First-principles data

With r2SCAN+rVV10, we obtain for Ba3In2P4 (Pnnm) (remark: without LO-TO splitting) a highest-frequency Γ mode without LO–TO splitting of 314 cm⁻¹. In the lab, unstrained BiNbO4 (Pnna) shows a highest zone-centre phonon of 894 cm⁻¹ (powder, Raman scattering at room temperature). Calculations on BiNbO4 (Cmc21) (+2.25% uniaxial strain along [010]) with DFT (PBEsol) (remark: without LO-TO splitting) yield a highest-frequency Γ mode without LO–TO splitting of 864 cm⁻¹. With MACE-MPA-0 (machine-learned potential), we obtain for BaAg2MoS4 (I222) (remark: not the ground state; doubtful: it relaxed to a cell whose proportions differ from the given one's by over 8%; without LO-TO splitting) a highest-frequency Γ mode without LO–TO splitting of 300 cm⁻¹. Calculations on Ti2FeRuCo2Al2 (P-4m2) with r2SCAN meta-GGA (remark: without LO-TO splitting) yield a highest-frequency Γ mode without LO–TO splitting of 433 cm⁻¹. Calculations on Ba4Nb2O9 (P63/m) with r2SCAN meta-GGA (remark: without LO-TO splitting) yield a highest-frequency Γ mode without LO–TO splitting of 793 cm⁻¹. With r2SCAN+rVV10, we obtain for potassium tetrabromoindate (KInBr4) (Pnna) (remark: without LO-TO splitting) a highest-frequency Γ mode without LO–TO splitting of 247 cm⁻¹. With r2SCAN+rVV10, we obtain for La4AsP2N (Cmcm) (remark: has imaginary modes; without LO-TO splitting) a highest-frequency Γ mode without LO–TO splitting of 466 cm⁻¹. With r2SCAN meta-GGA, we obtain for Sr4Al6O12S (I-43m) (remark: without LO-TO splitting) a highest-frequency Γ mode without LO–TO splitting of 930 cm⁻¹. Calculations on Mg3ZnSn2O8 (R-3m) with r2SCAN meta-GGA (remark: without LO-TO splitting) yield a highest-frequency Γ mode without LO–TO splitting of 721 cm⁻¹. With B3LYP, we obtain for chalcopyrite copper aluminum diselenide (remark: without LO-TO splitting) a highest-frequency Γ mode without LO–TO splitting of 357 cm⁻¹. With PET-OMat-S (machine-learned potential), we obtain for Pt3CuSn6 (R-3m) (remark: without LO-TO splitting) a highest-frequency Γ mode without LO–TO splitting of 209 cm⁻¹. Calculations on Mn4Fe4Ni (I4/mmm) with MEAM (force field) (remark: without LO-TO splitting) yield a highest-frequency Γ mode without LO–TO splitting of 262 cm⁻¹. Calculations on Ba4IrO6 (R-3c) with r2SCAN meta-GGA (remark: without LO-TO splitting) yield a highest-frequency Γ mode without LO–TO splitting of 539 cm⁻¹. Calculations on CrPt12Zn3 (P4/mmm) with PET-OMat-S (machine-learned potential) (remark: without LO-TO splitting) yield a highest-frequency Γ mode without LO–TO splitting of 209 cm⁻¹. Calculations on thallium(I) selenide (Tl2Se) (P-3m1) with r2SCAN meta-GGA (remark: without LO-TO splitting) yield a highest-frequency Γ mode without LO–TO splitting of 105 cm⁻¹. With r2SCAN meta-GGA, we obtain for WCo3 (Pmmn) (remark: without LO-TO splitting) a highest-frequency Γ mode without LO–TO splitting of 280 cm⁻¹. With r2SCAN+rVV10, we obtain for YAl3Cl12 (P3112) (remark: without LO-TO splitting) a highest-frequency Γ mode without LO–TO splitting of 585 cm⁻¹. Calculations on La3AlO (Pm-3m) with r2SCAN+rVV10 (remark: without LO-TO splitting) yield a highest-frequency Γ mode without LO–TO splitting of 361 cm⁻¹. Calculations on La3AuS6 (P-1) (biaxial ε∥ = -1.2%, (001) plane) with r2SCAN meta-GGA (remark: without LO-TO splitting) yield a highest-frequency Γ mode without LO–TO splitting of 347 cm⁻¹. With DFT (PBEsol), we obtain for HgSnSe (P3m1) (remark: without LO-TO splitting) a highest-frequency Γ mode without LO–TO splitting of 133 cm⁻¹. With rVV10, we obtain for rhodium(III) bromide (RhBr3) (C2/m) (at a pressure of 2 GPa) (remark: without LO-TO splitting) a highest-frequency Γ mode without LO–TO splitting of 243 cm⁻¹. Calculations on MgCdHg2Te4 (Pm) with DFT (PBEsol) (remark: without LO-TO splitting) yield a highest-frequency Γ mode without LO–TO splitting of 243 cm⁻¹. With HSE06 hybrid DFT, we obtain for PdNiO2 (R-3m) (biaxial ε∥ = -0.5%, (0001) plane) (remark: without LO-TO splitting) a highest-frequency Γ mode without LO–TO splitting of 644 cm⁻¹. Calculations on Bi4V2O11 (P-1) with r2SCAN meta-GGA (remark: without LO-TO splitting) yield a highest-frequency Γ mode without LO–TO splitting of 906 cm⁻¹. Calculations on NaAl2S3I (Cm) (biaxial ε∥ = -1.5%, (001) plane) with r2SCAN meta-GGA (remark: without LO-TO splitting) yield a highest-frequency Γ mode without LO–TO splitting of 494 cm⁻¹. Calculations on Te2Se (P63mc) (at a pressure of 1.5 GPa) with BEEF-vdW (remark: without LO-TO splitting) yield a highest-frequency Γ mode without LO–TO splitting of 194 cm⁻¹. Calculations on Hf6PtAl2 (P-62m) (at a pressure of 4 GPa) with DFT (PBEsol) (remark: without LO-TO splitting) yield a highest-frequency Γ mode without LO–TO splitting of 330 cm⁻¹. Calculations on ScNbCo4 (F-43m) (biaxial ε∥ = -1%, (110) plane) with PET-OMat-S (machine-learned potential) (remark: without LO-TO splitting) yield a highest-frequency Γ mode without LO–TO splitting of 343 cm⁻¹. Calculations on Zn6PbS6Se (R3m) with PET-OMat-S (machine-learned potential) (remark: without LO-TO splitting) yield a highest-frequency Γ mode without LO–TO splitting of 325 cm⁻¹. With r2SCAN meta-GGA, we obtain for Lu2O2S (P-3m1) (remark: without LO-TO splitting) a highest-frequency Γ mode without LO–TO splitting of 491 cm⁻¹. Calculations on Na3GaB4O9 (P21/m) with r2SCAN meta-GGA (remark: without LO-TO splitting) yield a highest-frequency Γ mode without LO–TO splitting of 1394 cm⁻¹. With r2SCAN+D3(BJ), we obtain for SbSe (P-3m1) (in the SbS lattice) (remark: without LO-TO splitting) a highest-frequency Γ mode without LO–TO splitting of 219 cm⁻¹.